First-principles data

Compound & Symmetry & Method & Result & measured \\
\hline
AgPd4O8 & C2/m & HSE06 hybrid DFT & largest sphere-integrated Pd moment magnitude 0.55 μB; largest sphere-integrated O moment magnitude 0.17 μB & - \\
monoclinic Na$_3$LiNiTeO$_6$ & No. 5 & HSE06 hybrid DFT & largest sphere-integrated Ni moment magnitude 1.72 μB & - \\
tetragonal CaLaMo$_2$O$_8$ & No. 82 & HSE06 hybrid DFT & largest sphere-integrated Mo moment magnitude 0.45 μB & - \\
triclinic GeVO(PO$_4$) & No. 2 & HSE06 hybrid DFT & largest sphere-integrated V moment magnitude 1.54 μB & - \\
rhombohedral YCrO$_3$ & No. 167 & HSE06 hybrid DFT & largest sphere-integrated Cr moment magnitude 2.40 μB & YCrO3 (Pnma): ordered moment = 2.45 μB (for Cr, at 12 K, by neutron diffraction, on a powder) \\
monoclinic LaCe$_3$Y$_2$N$_6$ & No. 12 & HSE06 hybrid DFT & largest sphere-integrated Ce moment magnitude 0.83 μB & - \\
rhombohedral Li$_4$Fe$_3$GaO$_8$ & No. 166 & HSE06 hybrid DFT & largest sphere-integrated Fe moment magnitude 4.04 μB; largest sphere-integrated O moment magnitude 0.33 μB & - \\
monoclinic K$_2$Ni(NO$_3$)$_4$ & No. 9 & HSE06 hybrid DFT & largest sphere-integrated Ni moment magnitude 1.72 μB & - \\